DFT results

compound; symmetry; theory; shear modulus [GPa]; Young's modulus E [GPa]; experiment
Cs3W5S10F3; P-1, no. 2; r2SCAN+rVV10; 18.8; 48.3; -
YNi2Al3; P6/mmm; r2SCAN; 84; 206; -
TiVB4; P6/mmm; r2SCAN; 262; 598; -
Pb4SnTe5; R-3m; r2SCAN+rVV10; 28; 70; -
ZnBeS2; P-4m2, no. 115; r2SCAN; 49; 123; -
SnTe; R3m; r2SCAN; 20.5; 50; SnTe (Fm-3m): shear modulus = 20.8 GPa (isotropic average of measured elastic constants), Young's modulus = 51.2 GPa (ultrasonic pulse echo)
SrEuGa4H4; P-3m1; r2SCAN; 48.7; 111; -
VWB4; P6/mmm; r2SCAN; 198.3; 492; -
Sc3IrC4; Immm, no. 71; r2SCAN; 125; 310; -
Heusler YPd2Sn; -; r2SCAN; 21; 59; -
ilmenite-type TlSbO3; R-3; r2SCAN+rVV10; 26; 65; -
Zr4Al3; P6/mmm, no. 191; PBE; 78.7; 190; -